Compound  Symmetry  Case  Theory  Remark  Result  measured
ordered MgGe₂Te₀.₅SSe₁.₅  Cm  -  TM  doubtful: it includes the strain energy of another functional's geometry  formation energy from the elements -0.51 eV/atom  -
PdPt3Zn4  P4/mmm  on the lattice of PdAu3Zn4  HSE06 hybrid DFT  without LO-TO splitting  maximum zone-center phonon frequency (no LO-TO splitting) 173 cm-1  -
Ca2HfSnO6  C2/m  -  DFT (PBEsol)  -  conduction-band effective mass 0.53 m_0  -
CuUAs₂  P4/nmm  -  AM05  -  net magnetic moment μ 0.52 μ_B/atom  saturation moment per atom = 0.3175 μB (single crystal, magnetisation)
Ba2TeCl2  P-3m1  -  HSE06 hybrid DFT  -  calculated Eg 3.73 eV  -
BiCu2AlS4  I-42m  -  r2SCAN meta-GGA  -  modulus of elasticity in shear 8.4 GPa; E-modulus 24.2 GPa; Poisson's ratio 0.44; ρ 4.85 g/cm³; bulk modulus (K) 72.2 GPa; A^U 1.7  -
SrBOF₃  P2₁/c  at 600 K  r2SCAN meta-GGA  -  median heat-carrier speed in the most thermally conductive direction 2.1 km s⁻¹; median lifetime of phonons carrying heat along the best-conducting direction 0.52 ps  -
YAgSiS4  P21/m  -  r2SCAN meta-GGA  -  formation energy from the elements -1.17 eV/atom  -
Sr4Rh2Ag  Cm  -  r2SCAN meta-GGA  -  atomization energy per atom 3.18 eV/atom; ρ 4.94 g/cm³  -
GaRhIrSc  F4̄3m  on the lattice of ScIrCoGa  r2SCAN meta-GGA  without LO-TO splitting  maximum zone-center phonon frequency (no LO-TO splitting) 305 cm-1  -
AgNiTi₂  P4/mmm  -  DFT (PBEsol)  -  bulk modulus 142 GPa  -
amorphous zirconium aluminum hafnium yttrium oxynitride (Al/(Zr+Al+Hf+Y) = 0.31, Hf/(Zr+Al+Hf+Y) = 0.11, Y/(Zr+Al+Hf+Y) = 0.11, N/(N+O) = 0.45)  -  -  r2SCAN+rVV10  a learned potential made the glass  specific heat capacity in the harmonic approximation at 100 K 0.162 kJ/(kg K); specific heat capacity in the harmonic approximation at 150 K 0.256 kJ/(kg K); specific heat capacity in the harmonic approximation at 200 K 0.333 kJ/(kg K); specific heat capacity in the harmonic approximation at 250 K 0.391 kJ/(kg K); specific heat capacity in the harmonic approximation at 300 K 0.435 kJ/(kg K); specific heat capacity in the harmonic approximation at 400 K 0.492 kJ/(kg K)  -